We ran r²SCAN on Y3Ir4Ge13 [Pm-3n, #223] and found that its energy above the convex hull is 56 meV/atom, its cohesive energy is 5.07 eV/atom, its density of states at the Fermi level is 0.34 per eV per atom, its unrenormalized Sommerfeld coefficient γ0 is 16.2 mJ/(mol K²), its theoretical density is 9.06 g/cm³ and its ΔEf with SOC is -0.503 eV/atom.
When ScTiNiCu [F-43m, #216] is calculated with r²SCAN, the energy above the convex hull is 104 meV/atom, the cohesive energy is 4.55 eV/atom, the density of states at the Fermi level is 0.91 per eV per atom, the unrenormalized Sommerfeld coefficient γ0 is 8.56 mJ/(mol K²) and the theoretical density is 5.96 g/cm³.
We ran r²SCAN+rVV10 on Pt2BiTe [P-3m1, #164] and found that its energy above the convex hull is 91 meV/atom, its cohesive energy is 4.55 eV/atom, its density of states at the Fermi level is 0.47 per eV per atom, its unrenormalized Sommerfeld coefficient γ0 is 4.40 mJ/(mol K²), its theoretical density is 12.85 g/cm³ and its ΔEf with SOC is -0.150 eV/atom.
When SmSbTe [P4/nmm, #129] is calculated with r²SCAN+rVV10 (remark: 4f levels left out), the energy above the convex hull is 0.0 meV/atom, the density of states at the Fermi level is 0.19 per eV per atom, the unrenormalized Sommerfeld coefficient γ0 is 1.32 mJ/(mol K²), the theoretical density is 7.67 g/cm³ and the ΔEf with SOC is -1.378 eV/atom.
We ran r²SCAN on Y3C [R-3m, #166] and found that its energy above the convex hull is 56 meV/atom, its cohesive energy is 5.25 eV/atom, its density of states at the Fermi level is 0.47 per eV per atom, its unrenormalized Sommerfeld coefficient γ0 is 4.40 mJ/(mol K²) and its theoretical density is 4.44 g/cm³.
When Ca2AlSi2 [P4/mbm] is calculated with r²SCAN, the energy above the convex hull is 55 meV/atom, the cohesive energy is 3.87 eV/atom, the density of states at the Fermi level is 0.42 per eV per atom, the unrenormalized Sommerfeld coefficient γ0 is 4.90 mJ/(mol K²) and the theoretical density is 2.52 g/cm³.
We ran r²SCAN on Mn4Ni8Ga3Ge [R-3m, #166] and found that its energy above the convex hull is 13 meV/atom, its cohesive energy is 4.27 eV/atom, its density of states at the Fermi level is 0.64 per eV per atom, its unrenormalized Sommerfeld coefficient γ0 is 24.2 mJ/(mol K²) and its theoretical density is 8.39 g/cm³.
When Sr2Ag3InBi4 [P-4m2, #115] is calculated with r²SCAN+rVV10, the energy above the convex hull is 124 meV/atom, the cohesive energy is 2.96 eV/atom, the density of states at the Fermi level is 0.22 per eV per atom, the unrenormalized Sommerfeld coefficient γ0 is 5.3 mJ/(mol K²), the theoretical density is 8.19 g/cm³ and the ΔEf with SOC is -0.315 eV/atom.
When Y3IrIn3Ge2 [P-62m, #189] is calculated with r²SCAN, the energy above the convex hull is 0.0 meV/atom, the cohesive energy is 4.65 eV/atom, the density of states at the Fermi level is 0.23 per eV per atom, the unrenormalized Sommerfeld coefficient γ0 is 4.86 mJ/(mol K²), the theoretical density is 7.96 g/cm³ and the ΔEf with SOC is -0.823 eV/atom.
When LaRh4Se8 [R-3m] is calculated with r²SCAN, the energy above the convex hull is 89 meV/atom, the cohesive energy is 4.31 eV/atom, the density of states at the Fermi level is 0.67 per eV per atom, the unrenormalized Sommerfeld coefficient γ0 is 20.5 mJ/(mol K²) and the theoretical density is 6.39 g/cm³.
We ran r²SCAN on LaPtAg [Pnma, #62] and found that its energy above the convex hull is 0.0 meV/atom, its cohesive energy is 5.01 eV/atom, its density of states at the Fermi level is 0.44 per eV per atom, its unrenormalized Sommerfeld coefficient γ0 is 3.09 mJ/(mol K²), its theoretical density is 10.78 g/cm³ and its ΔEf with SOC is -0.822 eV/atom.
We ran r²SCAN on YMg2 [Pnma] and found that its energy above the convex hull is 28 meV/atom, its cohesive energy is 2.59 eV/atom, its density of states at the Fermi level is 0.67 per eV per atom, its unrenormalized Sommerfeld coefficient γ0 is 4.77 mJ/(mol K²) and its theoretical density is 2.95 g/cm³.
When Cr5Mn4 [I4/mmm, #139] is calculated with r²SCAN, the energy above the convex hull is 41 meV/atom, the cohesive energy is 3.33 eV/atom, the density of states at the Fermi level is 0.65 per eV per atom, the unrenormalized Sommerfeld coefficient γ0 is 13.68 mJ/(mol K²) and the theoretical density is 6.30 g/cm³.
We ran r²SCAN on Sc4Rh2Pd [R-3m, #166] and found that its energy above the convex hull is 36 meV/atom, its cohesive energy is 5.30 eV/atom, its density of states at the Fermi level is 0.51 per eV per atom, its unrenormalized Sommerfeld coefficient γ0 is 8.47 mJ/(mol K²) and its theoretical density is 6.19 g/cm³.
Measurements on NiPt (P4/mmm) find a formation enthalpy of -19 kJ/mol (298 K, calorimetry). Measurements on Pt0.5Ni0.5 (alloy, disordered fcc, Fm-3m) find a Sommerfeld coefficient of 12.81 mJ/(mol K²) (polycrystal, disordered, low-temperature specific heat). We ran r²SCAN on NiPt [Cmm2] and found that its energy above the convex hull is 56 meV/atom, its cohesive energy is 5.24 eV/atom, its density of states at the Fermi level is 0.95 per eV per atom, its unrenormalized Sommerfeld coefficient γ0 is 4.50 mJ/(mol K²), its theoretical density is 15.87 g/cm³ and its ΔEf with SOC is -0.068 eV/atom.
When WRhIr2 [Amm2, #38] is calculated with r²SCAN, the energy above the convex hull is 0.0 meV/atom, the cohesive energy is 7.26 eV/atom, the density of states at the Fermi level is 0.59 per eV per atom, the unrenormalized Sommerfeld coefficient γ0 is 5.60 mJ/(mol K²), the theoretical density is 19.47 g/cm³ and the ΔEf with SOC is -0.344 eV/atom.
We ran r²SCAN on TaMo5 [Cmmm, #65] and found that its energy above the convex hull is 7 meV/atom, its cohesive energy is 6.11 eV/atom, its density of states at the Fermi level is 0.47 per eV per atom, its unrenormalized Sommerfeld coefficient γ0 is 6.60 mJ/(mol K²), its theoretical density is 11.45 g/cm³ and its ΔEf with SOC is -0.091 eV/atom.
When Co2Sc3B2N3 [I4/mmm, #139] is calculated with r²SCAN, the energy above the convex hull is 64 meV/atom, the cohesive energy is 6.19 eV/atom, the density of states at the Fermi level is 0.23 per eV per atom, the unrenormalized Sommerfeld coefficient γ0 is 5.4 mJ/(mol K²) and the theoretical density is 5.13 g/cm³.
We ran r²SCAN on YCu4In8 [I4/mmm] and found that its energy above the convex hull is 121 meV/atom, its cohesive energy is 3.08 eV/atom, its density of states at the Fermi level is 0.33 per eV per atom, its unrenormalized Sommerfeld coefficient γ0 is 10.1 mJ/(mol K²) and its theoretical density is 8.12 g/cm³.
We ran r²SCAN on Hf4NiPd [P4/mcc, #124] and found that its energy above the convex hull is 35 meV/atom, its cohesive energy is 6.09 eV/atom, its density of states at the Fermi level is 0.65 per eV per atom, its unrenormalized Sommerfeld coefficient γ0 is 9.12 mJ/(mol K²), its theoretical density is 13.05 g/cm³ and its ΔEf with SOC is -0.394 eV/atom.
We ran r²SCAN on Ba2Pt4GaSn3 [P-4m2] and found that its energy above the convex hull is 39 meV/atom, its cohesive energy is 4.79 eV/atom, its density of states at the Fermi level is 0.60 per eV per atom, its unrenormalized Sommerfeld coefficient γ0 is 14.0 mJ/(mol K²), its theoretical density is 10.43 g/cm³ and its ΔEf with SOC is -0.812 eV/atom.
We ran r²SCAN on Mg4Al [Immm, #71] and found that its energy above the convex hull is 35 meV/atom, its cohesive energy is 2.06 eV/atom, its density of states at the Fermi level is 0.37 per eV per atom, its unrenormalized Sommerfeld coefficient γ0 is 4.35 mJ/(mol K²) and its theoretical density is 1.95 g/cm³.
When Ca3Ga2Ge3 [Cmcm, #63] is calculated with r²SCAN, the energy above the convex hull is 87 meV/atom, the cohesive energy is 3.51 eV/atom, the density of states at the Fermi level is 0.37 per eV per atom, the unrenormalized Sommerfeld coefficient γ0 is 7.04 mJ/(mol K²) and the theoretical density is 4.31 g/cm³.
When SrAu11Ge [C2/m, #12] is calculated with r²SCAN, the energy above the convex hull is 36 meV/atom, the cohesive energy is 3.52 eV/atom, the density of states at the Fermi level is 0.28 per eV per atom, the unrenormalized Sommerfeld coefficient γ0 is 8.5 mJ/(mol K²), the theoretical density is 15.35 g/cm³ and the ΔEf with SOC is -0.186 eV/atom.